* Ta₅Mo₂ intermetallic in C2/m: PBEsol+DMFT electronic heat capacity coefficient γ 14.882 mJ/(mol K²)
* zinc blende gallium antimonide (GaSb), at 1 GPa: GGA-PBEsol mean linear thermal expansion coefficient at 300 K 5.399 10⁻⁶/K, mean Grüneisen parameter at 300 K 0.654, heat capacity at constant pressure at 300 K 47.62 J/(mol K), entropy at 298.15 K 76.82 J/(mol K); vs measured: GaSb (F-43m) at ambient pressure: Grüneisen parameter 0.75 (high-temperature value, thermal expansion), heat capacity 49.379 J/(mol K), standard entropy 18.18 cal/(mol K) (298.15 K); GaSb (cubic, F-43m) at ambient pressure: linear thermal expansion coefficient 6.1 10⁻⁶/K (single crystal, 300 K)
* Co2PtCu2 in Immm: PBEsol+DMFT electronic heat capacity coefficient γ 75.50 mJ/(mol K²)
* Zr₂V₃Co intermetallic in Amm2: r²SCAN energy above hull 32 meV/atom, cohesive energy 5.10 eV/atom, states at Fermi level 0.92 per eV per atom, unenhanced Sommerfeld coefficient 13.02 mJ/(mol K²), density 6.89 g/cm³
* magnesium lanthanum gold phosphide MgLaAuP₂ in P3m1: PET-OMAD-S (machine-learned potential) entropy at 298.15 K 173.85 J/(mol K)
* PdSn4 in Ccce, +1% uniaxial strain along [100]: PBEsol+DMFT electronic heat capacity coefficient γ 3.305 mJ/(mol K²); vs measured: PdSn4 (Aea2): Sommerfeld coefficient 7 mJ/(mol K²) (at low temperatures, by relaxation calorimetry, on a single crystal)
* Mn(OH)Cl in Pnma: r2SCAN+U+rVV10 vibrational entropy (50 K) 10.0 J/(mol K), vibrational entropy (100 K) 29.2 J/(mol K), vibrational entropy (200 K) 64.4 J/(mol K), vibrational entropy (298 K) 91.6 J/(mol K), vibrational entropy (600 K) 148.0 J/(mol K), vibrational entropy (1000 K) 193.2 J/(mol K)
* Hf2MnRh in P4/mmm: PBEsol+DMFT electronic heat capacity coefficient γ 2.604 mJ/(mol K²)